| Compound | Space group | System | Theory | Result | measured |
|---|---|---|---|---|---|
| monoclinic C2H10Co2F4N2O6P2 | C2/c, #15 | - | r²SCAN+rVV10 shifted to the HSE06 gap | refractive index at long wavelengths 1.50; electronic permittivity 2.25; refractive index at 589 nm 1.51; birefringence at long wavelengths 0.032; birefringence at 589 nm 0.035; Abbe number 90 | - |
| PbAt2 | - | two-dimensional (2D) nanosheet | r²SCAN+rVV10 | electron affinity 3.71 eV | - |
| C6H8Ag2N4O6S | P-1 | - | r²SCAN+rVV10 | field gradient Vzz (S) 0.60 ×10²¹ V/m²; field gradient's asymmetry (S) 0.83; quadrupole coupling size (S) 1.01 MHz; highest NQR line (S) 0.563 MHz | - |
| orthorhombic BaLaAgSe3 | Pnma, #62 | - | r²SCAN+rVV10 | distance to the next valence band 0.12 eV | - |
| B20 manganese silicide | P2_13, #198 | - | HSE | volume 13.3 Å³/atom | volume = 11.82 Å³/atom (diffraction) |
| (110)-oriented orthorhombic ZnSn2O5 surface | Cmcm, #63 | top layer 2 O, then O | r²SCAN | outer atoms move out from slab middle (O) -0.03 Å | - |
| rhombohedral Rb5LiSbAs | R3m, #160 | - | r²SCAN | formation energy -0.51 eV/atom | - |
| GaNb(PO4)2(SO4) | Cc | - | an optimally tuned hybrid (PBE-based) | tuned share of exact exchange at short range 35.0 %; spread of the Wannier function that it's tuned on 0.84 Å² | - |
| Ca3La2Pd2 | C2/m | - | r²SCAN | magnetisation 0.042 T; spin polarisation at Fermi level -2 % | - |
| ferroelectric lithium metatantalate | R3c, #161 | under biaxial strain of -0.8% in the (10-10) plane | PET-MAD-S 1.6 (machine-learned potential) | volume 10.4 Å³/atom | unstrained LiTaO3 (R3c): volume = 10.57 Å³/atom (293 K, diffraction) |
| tetragonal Al2SiO5 | I4_1/amd, #141 | - | r²SCAN | volume 9.9 Å³/atom | Al2SiO5 (P-1): volume = 9.17 Å³/atom (298 K, diffraction) |
| V5Mo4Rh | P4/mmm | - | r²SCAN | states at the Fermi level 0.68 per eV per atom | - |